BaGa(PO4)2 (P-3) by DFT-r2SCAN → volume 13.2 Å³ per atom
CuSiP2 (I-42d) by r²SCAN+SOC → volume 17.7 Å³ per atom
Bi2Ni2S5 (Cmc21) by r²SCAN+rVV10 → volume 19.7 Å³ per atom
hexagonal ZnS by DFT-PBEsol → volume 19.2 Å³ per atom [measured: volume 19.81 Å³/atom (diffraction)]
Na3NbF8 (C2/c) by DFT-r2SCAN → volume 12.2 Å³ per atom
Pd3Al2 (P63/mmc) by DFT-r2SCAN → volume 16.2 Å³ per atom
LaYCu2In6 (Amm2) by DFT-r2SCAN → volume 23.3 Å³ per atom
ZnZr3N4 (I4/mmm) by DFT-r2SCAN → volume 11.7 Å³ per atom
CaY7Si8Te24 (R3) by DFT-r2SCAN → volume 34.8 Å³ per atom
AlGaTe3 (Cc), -1% (100) biaxial strain by PET-OMat-S (machine-learned potential) → volume 32.7 Å³ per atom
CrB-type YCo by DFT-r2SCAN → volume 20.9 Å³ per atom
post-perovskite MgGeO3 (Cmcm) by DFT-PBEsol → volume 9.2 Å³ per atom [measured: MgGeO3 (C2/c): volume 10.88 Å³/atom (293 K, diffraction)]
Li2GeSe3 (Cc) by DFT-r2SCAN → volume 23.7 Å³ per atom
Bi2Se5 (C2/m) by rVV10 → volume 29.9 Å³ per atom
YbRh3B2 (P6/mmm) by MACE-MPA-0 (machine-learned potential) → volume 13.2 Å³ per atom
dolomite-type BaTi(BO3)2 (R-3) by DFT-r2SCAN → volume 12.0 Å³ per atom [measured: volume 11.92 Å³/atom (diffraction)]
TaMoNiAl9 (R3), under 5 GPa pressure by PET-OMat-S (machine-learned potential) → volume 14.8 Å³ per atom
HfGeTe3 (Pnma) by DFT-r2SCAN → volume 33.5 Å³ per atom
Nb2Zn (P4/nmm) by HSEsol → volume 16.6 Å³ per atom
Hf3S5Se (Cm) by PET-MAD-S 1.6+D3(BJ) (machine-learned potential) → volume 22.9 Å³ per atom
CaGa2S2Se2 (Cccm) by r²SCAN+rVV10 → volume 23.3 Å³ per atom
NbPt5Zn (P4/mmm) by DFT-r2SCAN → volume 15.9 Å³ per atom
Ti2O3 (C2/m) by r²SCAN+U → volume 11.1 Å³ per atom [measured: Ti2O3 (R-3c): volume 10.53 Å³/atom (diffraction)]
TaNbNi2Si2 (Pmn21), under 8 GPa pressure by DFT-HSE06 → volume 12.8 Å³ per atom